First-principles data

Within r2SCAN+rVV10, Na4TlBr5 (Immm) is found to have a magnetic moment of 0.00 μB per atom.
In experiments on Fe2NiPt (L1_0, P4/mmm), the saturation magnetisation is 1.66 T (film on MgO, nominal 25 at.% Ni, SQUID magnetometry). Fe₂NiPt (P4/mmm) was studied in DFT (r2SCAN), where its largest atomic moment equals 3.13 μB, its magnetisation equals 1.64 T, its size of the spin polarisation at Fermi level equals 51 % and its lead of parallel spins over the best other order equals 102 meV per magnetic atom.
Ba2TiPoO6 (R-3) was studied in a fit to the RPA's screening (on r2SCAN's bands), where its inverse range of the screening equals 1.38 Å⁻¹.
Within DFT (r2SCAN), TiSnO₄ (I4₁md) (remark: without LO-TO splitting) is found to have a highest zone-center phonon of 780 cm⁻¹.
Cs₃TaTe₄ (Cmc2₁) was studied in DFT (PBE), where its volume equals 50.8 Å³ per atom.
Rb₃AuGe₄ (Pmmn) was studied in hybrid DFT (HSE06), where its calculated band gap equals 1.37 eV.
Within DFT (PBE), ytterbium telluride (YbTe) (F4̄3m) is found to have a magnetic moment of 0.00 μB per atom.
rock-salt barium telluride was studied in hybrid DFT (HSE06), where its calculated least direct gap equals 2.71 eV.
Tl₄BaI₆ (I4/mmm) was studied in r2SCAN+rVV10, where its formation energy equals -1.07 eV per atom.
Within DFT (PBEsol), HfSnSe₄ (I4̄) is found to have a bulk modulus of 14 GPa.
NbMnGa (P6̄2m) was studied in DFT (r2SCAN), where its density equals 7.69 g/cm³, its cohesive energy equals 4.49 eV/atom and its states at Fermi level equals 0.35 per eV per atom.
Within hybrid DFT (HSE06), sodium yttrium oxide (NaYO₂) (C2/c) is found to have a calculated least direct gap of 5.97 eV.
Ba₃Ta₂S₈ (P2/m) was studied in r2SCAN+rVV10, where its density equals 5.25 g/cm³, its energy above competing phases equals -31 meV/atom and its cohesive energy equals 5.52 eV/atom.
KNaV₂O₆ (C2/c) was studied in DFT (r2SCAN), where its static dielectric constant equals 6.7.
Cs₂Mo₃As₃ (P6̄m2) was studied in r2SCAN+rVV10, where its volume equals 27.8 Å³ per atom.
Within PET-OMAD-S (machine-learned potential), Mg₃NF₃ (Pm3̄m) (under biaxial strain of +2.4% in the (111) plane, other dimensions fixed) is found to have a lowest optical phonon at the zone centre (negative if imaginary) of 184.2 cm⁻¹.
CsAcTe₂ (R3̄m) was studied in r2SCAN+rVV10, where its magnetic moment equals 0.00 μB per atom.
Within PBEsol, SiC: 4H-SiC with 3 H added and 1 Si removed, in charge state +1, structure 5352d0 is found to have an energy from the start of -9.48 eV.
As measured, unstrained AgInO2 (3-layer polytype, R-3m) has a smallest direct gap of 3.0 eV (powder, diffuse reflectance). delafossite silver indium oxide (biaxially strained by -0.5% in the (0001) plane) was studied in SCAN, where its calculated smallest direct gap equals 1.474 eV.
HgNbO₃ (I4₁22) was studied in hybrid DFT (HSE06), where its calculated band gap equals 3.94 eV.
Within DFT (PBEsol), ZnCdGaAl3O8 (R3m) (-0.75% biaxial strain in the (0001) plane) is found to have a lowest optical phonon at the zone centre (negative if imaginary) of 148.4 cm⁻¹.
Rb2K2PdH4 (I4/mmm) was studied in r2SCAN+rVV10, where its magnetic moment equals 0.00 μB per atom.
vanadium(III) oxybromide (VOBr) (Pmmn) was studied in r2SCAN+U+rVV10, where its largest atomic moment equals 1.52 μB, its magnetisation equals 0.00 T and its lead of parallel spins over the best other order equals -9 meV per magnetic atom.
Within r2SCAN+rVV10, RbZn₄As₃ (R3̄m) is found to have a bulk modulus of 51 GPa.
Within DFT (PBEsol), CoNiGeSi (P2₁/m) is found to have a shortest distance between two atoms of 2.233 Å.
Within hybrid DFT (HSE06), MgB2S4 (I-4) is found to have a calculated band gap of 3.81 eV.
Ho2ThMgAs4 (P4/mmm) was studied in DFT (PBEsol), where its density equals 7.63 g/cm³ and its states at Fermi level equals 0.22 per eV per atom.
Measurements on unstrained Mg2Si (Fm-3m) find a volume of 21.22 Å³/atom (diffraction). magnesium silicide (Mg₂Si) (Fm3̄m) (biaxially strained by -2.4% in the (001) plane) was studied in r2SCAN+D3(BJ), where its volume equals 20.0 Å³ per atom.
Within PET-OMat-S (machine-learned potential), CaPd₂As₂ (I4/mmm) (under biaxial strain of -4.5% in the (001) plane, other dimensions fixed) is found to have a lowest optical phonon at the zone centre (negative if imaginary) of 64.90 cm⁻¹.
Within r2SCAN+U, Li₂FeW₂O₈ (P1̄) is found to have a magnetic moment of 0.00 μB per atom.
When unstrained SrO (Fm-3m) is measured, the band gap is 5.7 eV. Within HSE06@PBE, rock-salt SrO (Fm-3m) (+2.25% biaxial strain in the (001) plane, other dimensions held) is found to have a calculated band gap of 4.93 eV.
Experimentally, TiN (NaCl type, Fm-3m) at ambient pressure has a = 4.235 Å. Experimentally, TiN (cubic, Fm-3m) at ambient pressure has a density of 5.4 g/cm³ (293 K). Within DFT (PBEsol), titanium nitride (TiN) (under 10 GPa pressure) is found to have a lattice constant a of 4.161 Å, a density of 5.704 g/cm³, a mean distance to the nearest neighbour of 2.081 Å, a shortest distance from N to its first shell of neighbours of 2.081 Å, a longest distance from N to its first shell of neighbours of 2.081 Å and a change in volume of -3.068 %.